PBEsol+DMFT run on tetragonal TiFe2Sn (P4/mmm), keeping the TiFe2Al lattice finished: electronic heat capacity coefficient γ = 1.064 mJ/(mol K²)
r2SCAN, harmonic run on cubic strontium metagermanate (SrGeO3) finished: ratio of the lowest phonon gap's upper edge to its lower (1 if there is no gap) by r2SCAN = 1.16, zero-point energy by r2SCAN = 61.7 meV per atom, vibrational entropy at 298 K by r2SCAN = 100.0 J/(mol K), frequency of the octahedra's tilt (negative if imaginary) by r2SCAN = 41 cm⁻¹
DFT (r2SCAN) run on LiBr·H2O (Cmcm) finished: vibrational entropy (50 K) = 12.5 J/(mol K), vibrational entropy (100 K) = 37.0 J/(mol K), vibrational entropy (200 K) = 77.5 J/(mol K), vibrational entropy (298 K) = 108.0 J/(mol K), vibrational entropy (600 K) = 171.0 J/(mol K), vibrational entropy (1000 K) = 222.5 J/(mol K); vs measured: standard entropy 112.4 J/(mol K) for LiH2BrO (298.15 K, calorimetry)
DFT (r2SCAN) run on β-HfNi3 finished: energy above hull = 0.0 meV/atom, cohesive energy = 5.58 eV/atom, states at Fermi level = 0.24 per eV per atom, unenhanced Sommerfeld coefficient = 2.24 mJ/(mol K²), density = 11.7 g/cm³, formation energy with spin-orbit coupling = -0.506 eV/atom; vs measured: formation enthalpy -200 kJ/mol
DFT (r2SCAN) run on tetragonal FeSnRuO6 (P42nm) finished: energy above hull = 42 meV/atom, cohesive energy = 4.94 eV/atom, states at Fermi level = 0.04 per eV per atom, unenhanced Sommerfeld coefficient = 0.81 mJ/(mol K²), density = 6.23 g/cm³, formation energy with spin-orbit coupling = -1.462 eV/atom
DFT (r2SCAN) run on tetragonal MoFe2Ni9 (P4/mmm) finished: energy above hull = 45 meV/atom, cohesive energy = 4.80 eV/atom, states at Fermi level = 0.65 per eV per atom, unenhanced Sommerfeld coefficient = 18.4 mJ/(mol K²), density = 9.17 g/cm³
r2SCAN, harmonic run on Hf2Au (I4/mmm) finished: vibrational entropy at 298 K by r2SCAN = 135.9 J/(mol K), highest phonon at Γ without the LO shift by r2SCAN = 168 cm⁻¹, most imaginary phonon (negative, or 0 if there is none) by r2SCAN = 0 cm⁻¹, lowest optical phonon at Γ (negative if imaginary) by r2SCAN = 81 cm⁻¹, mean phonon frequency by r2SCAN = 103 cm⁻¹, zero-point energy by r2SCAN = 19.1 meV per atom
PBEsol+DMFT run on Ti4SiC2S (P-6m2) finished: electronic heat capacity coefficient γ = 8.112 mJ/(mol K²)
DFT (r2SCAN) run on tetragonal Ti3NbFe2 (P4/mmm) finished: energy above hull = 34 meV/atom, cohesive energy = 5.09 eV/atom, states at Fermi level = 0.60 per eV per atom, unenhanced Sommerfeld coefficient = 8.46 mJ/(mol K²), density = 6.62 g/cm³
DFT (r2SCAN) run on tetragonal Y3PdAl2 (P4/mmm) finished: energy above hull = 42 meV/atom, cohesive energy = 4.53 eV/atom, states at Fermi level = 0.36 per eV per atom, unenhanced Sommerfeld coefficient = 5.10 mJ/(mol K²), density = 5.18 g/cm³
DFT (r2SCAN) run on CaLa5Pt6 (Immm) finished: energy above hull = 90 meV/atom, cohesive energy = 5.79 eV/atom, states at Fermi level = 0.53 per eV per atom, unenhanced Sommerfeld coefficient = 14.9 mJ/(mol K²), density = 11.01 g/cm³, formation energy with spin-orbit coupling = -1.094 eV/atom
DFT (r2SCAN) run on Cu7In3 with Ag on 6 of 28 Cu sites and Zn on 2 of 12 In sites finished: volume change on forming from the elements = -7.35 %, heat of formation = -0.0220 eV/atom, energy above competing phases = 0.024 eV/atom
DFT (r2SCAN) run on Au5SnSb2 (P21/m) finished: energy above hull = 42 meV/atom, cohesive energy = 3.20 eV/atom, states at Fermi level = 0.35 per eV per atom, unenhanced Sommerfeld coefficient = 6.56 mJ/(mol K²), density = 12.51 g/cm³, formation energy with spin-orbit coupling = -0.011 eV/atom
DFT (r2SCAN) run on Sr2Ga2Al (C2/m) finished: energy above hull = 38 meV/atom, cohesive energy = 3.01 eV/atom, states at Fermi level = 0.48 per eV per atom, unenhanced Sommerfeld coefficient = 5.65 mJ/(mol K²), density = 4.00 g/cm³
PET-OMAD-S (machine-learned potential) run on chalcopyrite-type LiPN2 finished: lowest optical phonon at the zone centre (negative if imaginary) = 302.7 cm⁻¹, mean linear thermal expansion coefficient at 300 K = 6.199 10⁻⁶/K, mean Grüneisen parameter at 300 K = 0.951, heat capacity at constant pressure at 300 K = 58.80 J/(mol K), entropy at 298.15 K = 40.64 J/(mol K)
PBEsol+DMFT run on tetragonal CoZn6Pd (P4/mmm), under an applied pressure of 5 GPa finished: electronic heat capacity coefficient γ = 11.456 mJ/(mol K²)